Task: estimate the r2SCAN result for a (111)-oriented surface of Rb2PdF6 (space group Fm-3m) (19.8 Å film).
Answer: surface electron affinity χ 4.62 eV

Q: What does HSE06 give for palladium replacing titanium (Pd_Ti) in beta-Al2TiO5 (space group Cmcm) (1 in 6)?
A: The substitution energy E_sub is 9.85 eV.

Task: estimate the HSE06 result for GaTiVO6 (space group P42nm).
Answer: theoretical E_g (direct) 2.41 eV and theoretical band gap with SOC 2.41 eV

Q: What does SevenNet-l3i5 (machine-learned potential) give for PbSnSTe (space group R3m)?
A: The cell volume per atom is 29.7 Å^3/atom.

Task: estimate the SG4 result for fluorite-type PtAl2 (space group Fm-3m).
Answer: mean density of states in a window of roughly ±0.4 eV centred on E_F 0.387 states/eV per atom

Q: What does HSE06 give for AgMn2GaTe4 (space group I-42m)?
A: The lowest zone-centre optic mode frequency (negative when imaginary) is 38.93 1/cm.

Q: What does PBEsol give for Fe3B2 (space group P4/mbm)?
A: The ΔH_f is -0.34 eV per atom.

Q: What does r2SCAN give for SrNb2O6 (space group C2/m)?
A: The cell volume per atom is 14.7 Å^3/atom.
When SrNb2O6 (P21/c) is measured, the volume is 13.18 Å³/atom (diffraction).

Task: estimate the r2SCAN result for VOsBe2 (space group I4/mmm).
Answer: cell volume per atom 10.9 Å^3/atom

Task: estimate the WC result for ε-Fe5Al8 (remark: doubtful: it includes the strain energy of another functional's geometry).
Answer: ΔH_f -0.29 eV per atom

Task: estimate the r2SCAN+rVV10 result for C2H5O3Re (space group P21/c).
Answer: O 2p electron count per atom (filled states) 4.6 and normalized first moment of the occupied O 2p projected density of states about the VBM -2.00 eV

Task: estimate the r2SCAN result for IrAuB (space group Fddd).
Answer: DOS(E_F) (with SOC) 0.19 per eV per atom